Task: estimate the r²SCAN result for NiRh$_2$ (space group Cmcm).
Answer: energy above the ground-state hull 39 meV/atom, cohesive energy of the solid 5.14 eV per atom, DOS at the Fermi level 1.34 per eV per atom, bare linear specific-heat coefficient γ$_b$ 9.45 mJ/(mol K²) and ρ 11.34 g/cm^3

Task: estimate the PBEsol+DMFT result for ZrRuIrIn (space group I-4m2).
Answer: γ 0.964 mJ/(mol K²)

Q: What does r²SCAN give for AcUPu$_2$O$_8$ (space group Pmmm)?
A: The energy above the ground-state hull is 59 meV/atom, the cohesive energy of the solid is 6.78 eV per atom, the DOS at the Fermi level is 0.40 per eV per atom, the bare linear specific-heat coefficient γ$_b$ is 11.2 mJ/(mol K²), the ρ is 10.72 g/cm^3 and the formation energy per atom including spin-orbit coupling is -3.627 eV per atom.

Task: estimate the PBEsol+DMFT result for the ordered Zr$_{0.8}$Ti$_{0.2}$N(110) surface (space group I4/m) (5.0 Å thick).
Answer: γ 2.840 mJ/(mol K²)

Q: What does r²SCAN give for AuSn$_2$ in which Co and Pb respectively replace 3 of 8 Au and 2 of 16 Sn atoms?
A: The volume change vs. the unreacted elements is -2.51 %, the heat of formation (ΔH$_{form}$) is -0.0655 eV/atom and the signed distance to the convex hull of competing phases (negative if stable) is 0.0447 eV/atom.

Q: What does PBEsol+DMFT give for the (10-10) surface of Y3NiGa3Si2 (space group P-62m) (5.9 Å film)?
A: The γ is 7.011 mJ/(mol K²).

Q: What does GGA-PBEsol give for HgSnSe (space group P3m1)?
A: The lowest ω$_{opt}$(Γ) (< 0 if imaginary) is 69.96 cm-1, the mean linear expansion coefficient α at room temperature is 25.13 ppm/°C, the thermodynamic Grüneisen parameter γ$_{th}$ at room temperature is 1.292, the C$_p$ at room temperature is 75.96 J/(mol K) and the S_298.15 is 159.72 J/(mol K).

Task: estimate the r2SCAN+rVV10 result for CsReH$_2$Br$_8$ (space group C2/m).
Answer: energy above the ground-state hull 36 meV/atom, cohesive energy of the solid 2.73 eV per atom, DOS at the Fermi level 0.27 per eV per atom, bare linear specific-heat coefficient γ$_b$ 7.7 mJ/(mol K²), ρ 4.48 g/cm^3 and formation energy per atom including spin-orbit coupling -0.617 eV per atom

Task: estimate the r²SCAN result for Y$_3$Ga$_4$ (space group Cmcm).
Answer: energy above the ground-state hull 77 meV/atom, cohesive energy of the solid 4.08 eV per atom, DOS at the Fermi level 0.50 per eV per atom, bare linear specific-heat coefficient γ$_b$ 8.19 mJ/(mol K²) and ρ 5.83 g/cm^3

As measured, NiSi (Pnma) has a Sommerfeld coefficient of 1.73 mJ/(mol K²).
Q: What does PBEsol+DMFT give for NiSi (space group Fm$\bar{3}$m)?
A: The γ is 2.816 mJ/(mol K²).

Q: What does r²SCAN give for NbVPd (space group P$\bar{1}$)?
A: The energy above the ground-state hull is 79 meV/atom, the cohesive energy of the solid is 5.24 eV per atom, the DOS at the Fermi level is 0.87 per eV per atom, the bare linear specific-heat coefficient γ$_b$ is 6.15 mJ/(mol K²) and the ρ is 9.04 g/cm^3.

Q: What does PBEsol+DMFT give for ordered Co$_5$Mo$_{0.5}$W$_{0.5}$Si$_4$ (space group I4/mmm)?
A: The γ is 42.47 mJ/(mol K²).

Q: What does r2SCAN+rVV10 give for amorphous As40S35Te25 (remark: a learned potential made the glass)?
A: The vibrational entropy at room temperature is 4.76 k_B per atom and the zero-point energy (ZPE) is 30.1 meV/atom.

When PtS2 (Cd(OH)2 type, P-3m1) is measured, the linear thermal expansion coefficient is 37 10⁻⁶/K (powder, along c, 293 to 523 K, high-temperature X-ray diffraction). When PtS2 (P-3m1) is measured, the heat capacity is 65.9 J/(mol K) (298.15 K). When PtS2 (trigonal, P-3m1) is measured, the standard entropy is 75 J/(mol K).
Task: estimate the GGA-PBEsol result for PtS$_2$ (space group Fd$\bar{3}$m).
Answer: lowest ω$_{opt}$(Γ) (< 0 if imaginary) 89.16 cm-1, mean linear expansion coefficient α at room temperature 3.518 ppm/°C, thermodynamic Grüneisen parameter γ$_{th}$ at room temperature 0.326, C$_p$ at room temperature 65.61 J/(mol K) and S_298.15 76.20 J/(mol K)

Q: What does r²SCAN give for MgBe$_2$As$_2$ (space group P$\bar{3}$m1)?
A: The Cv (T = 50 K) is 20.0 J/(mol K), the Cv (T = 100 K) is 52.5 J/(mol K), the Cv (T = 200 K) is 90.5 J/(mol K), the Cv (T = 298 K) is 106.0 J/(mol K), the Cv (T = 600 K) is 119.5 J/(mol K) and the Cv (T = 1000 K) is 123.0 J/(mol K).

Task: estimate the r²SCAN result for Ca3Rh3Zn8 (space group Immm).
Answer: energy above the ground-state hull 70 meV/atom, cohesive energy of the solid 2.84 eV per atom, DOS at the Fermi level 0.39 per eV per atom, bare linear specific-heat coefficient γ$_b$ 13.0 mJ/(mol K²) and ρ 6.31 g/cm^3

Q: What does r²SCAN give for Ba2Pd3InSn4 (space group P-4m2)?
A: The energy above the ground-state hull is 24 meV/atom, the cohesive energy of the solid is 3.87 eV per atom, the DOS at the Fermi level is 0.42 per eV per atom, the bare linear specific-heat coefficient γ$_b$ is 10.0 mJ/(mol K²), the ρ is 7.69 g/cm^3 and the formation energy per atom including spin-orbit coupling is -0.691 eV per atom.

Task: estimate the r²SCAN result for ordered SrMg$_{0.5}$Zn$_{1.5}$Pd$_2$ (space group P$\bar{4}$m2).
Answer: energy above the ground-state hull 22 meV/atom, cohesive energy of the solid 3.21 eV per atom, DOS at the Fermi level 0.34 per eV per atom, bare linear specific-heat coefficient γ$_b$ 4.05 mJ/(mol K²) and ρ 6.80 g/cm^3

Q: What does r²SCAN give for Sr$_2$Ni$_4$ZnGe$_3$ (space group P$\bar{4}$m2)?
A: The energy above the ground-state hull is 52 meV/atom, the cohesive energy of the solid is 3.96 eV per atom, the DOS at the Fermi level is 0.65 per eV per atom, the bare linear specific-heat coefficient γ$_b$ is 15.3 mJ/(mol K²) and the ρ is 6.69 g/cm^3.

Task: estimate the harmonic phonons (r2SCAN+U, with PBEsol+U's Born charges) result for ZnNi$_9$O$_{10}$ (space group P$\bar{1}$).
Answer: lattice vibrational entropy at 298 K from r²SCAN+U harmonic phonons 380 J/(mol K), harmonic lattice specific heat at T = 298 K at the r²SCAN+U level 404 J/(mol K), lowest phonon frequency at cell-doubling wave vectors (r2SCAN+U, negative if imaginary) 95 cm-1, upper limit over lower limit of the lowest-frequency gap in the r2SCAN+U phonon spectrum (set to 1 without a gap) 1, highest Γ-point phonon frequency without LO-TO splitting (r2SCAN+U) 547 cm-1 and largest imaginary phonon frequency (r2SCAN+U, reported as negative, 0 if none) 0 cm-1

Q: What does r²SCAN give for Ce$_2$Ni$_5$C$_3$ (space group P4/mbm)?
A: The energy above the ground-state hull is 0.0 meV/atom, the cohesive energy of the solid is 5.71 eV per atom, the DOS at the Fermi level is 0.72 per eV per atom, the bare linear specific-heat coefficient γ$_b$ is 17.1 mJ/(mol K²) and the ρ is 7.57 g/cm^3.

Experiment gives ZnSe (F-43m) a linear thermal expansion coefficient of 7.1 10⁻⁶/K (300 K), a Grüneisen parameter of 0 (zincblende, low-temperature limit, from thermal expansion), a heat capacity of 49 J/(mol K) (300 K) and a standard entropy of 16.8 cal/(mol K) (298 K).
Q: What does DFT-LDA give for ZnSe?
A: The mean linear expansion coefficient α at room temperature is 6.572 ppm/°C, the thermodynamic Grüneisen parameter γ$_{th}$ at room temperature is 0.782, the C$_p$ at room temperature is 47.32 J/(mol K) and the S_298.15 is 70.88 J/(mol K).

Q: What does r²SCAN give for La2NiGa4Sn2 (space group I4/mmm)?
A: The energy above the ground-state hull is 131 meV/atom, the cohesive energy of the solid is 3.92 eV per atom, the DOS at the Fermi level is 0.42 per eV per atom, the bare linear specific-heat coefficient γ$_b$ is 8.91 mJ/(mol K²), the ρ is 7.26 g/cm^3 and the formation energy per atom including spin-orbit coupling is -0.539 eV per atom.

Task: estimate the PBEsol+DMFT result for MnIr$_8$ (space group I4/mmm).
Answer: γ 33.597 mJ/(mol K²)

Q: What does r²SCAN give for FeRuAl4 (space group Cmmm)?
A: The mean linear expansion coefficient α at room temperature is 8.072 ppm/°C, the thermodynamic Grüneisen parameter γ$_{th}$ at room temperature is 1.567, the C$_p$ at room temperature is 128.82 J/(mol K) and the S_298.15 is 124.08 J/(mol K).

Task: estimate the PBEsol+DMFT result for L12 TiAl$_3$.
Answer: γ 6.072 mJ/(mol K²)

Q: What does r2SCAN, harmonic give for Cr$_3$S$_4$ (space group I4$_1$/amd)?
A: The r2SCAN first phonon gap ω$_{top}$/ω$_{bottom}$ (no gap = 1) is 1, the r2SCAN zero-point vibrational energy is 45.3 meV/atom and the vibrational entropy S$_{vib}$ at 298 K (r2SCAN) is 173.6 J/(mol K).

Q: What does r²SCAN give for BaCu$_2$Al (space group P6$_3$/mmc)?
A: The energy above the ground-state hull is 0.0 meV/atom, the cohesive energy of the solid is 3.58 eV per atom, the DOS at the Fermi level is 0.49 per eV per atom, the bare linear specific-heat coefficient γ$_b$ is 4.68 mJ/(mol K²) and the ρ is 5.26 g/cm^3.

Task: estimate the PBEsol+DMFT result for Sc$_3$Ru$_2$Al (space group P4/mmm).
Answer: γ 7.944 mJ/(mol K²)

Q: What does r²SCAN give for Pb$_2$VO$_2$F$_5$ (space group P$\bar{1}$)?
A: The vibrational entropy S$_{vib}$ at T = 50 K is 41 J/(mol K), the vibrational entropy S$_{vib}$ at T = 100 K is 104 J/(mol K), the vibrational entropy S$_{vib}$ at T = 200 K is 212 J/(mol K), the vibrational entropy S$_{vib}$ at T = 298 K is 292 J/(mol K), the vibrational entropy S$_{vib}$ at T = 600 K is 450 J/(mol K) and the vibrational entropy S$_{vib}$ at T = 1000 K is 573 J/(mol K).

Q: What does r²SCAN give for La$_2$IrIn$_8$ (space group P4/mmm)?
A: The Cv (T = 50 K) is 146 J/(mol K), the Cv (T = 100 K) is 228 J/(mol K), the Cv (T = 200 K) is 261 J/(mol K), the Cv (T = 298 K) is 268 J/(mol K), the Cv (T = 600 K) is 273 J/(mol K) and the Cv (T = 1000 K) is 274 J/(mol K).

Task: estimate the r2SCAN+U result for InWO4 (space group Cmmm).
Answer: vibrational entropy S$_{vib}$ at T = 50 K 7.2 J/(mol K), vibrational entropy S$_{vib}$ at T = 100 K 28.2 J/(mol K), vibrational entropy S$_{vib}$ at T = 200 K 74.4 J/(mol K), vibrational entropy S$_{vib}$ at T = 298 K 115.2 J/(mol K), vibrational entropy S$_{vib}$ at T = 600 K 204.0 J/(mol K) and vibrational entropy S$_{vib}$ at T = 1000 K 276.6 J/(mol K)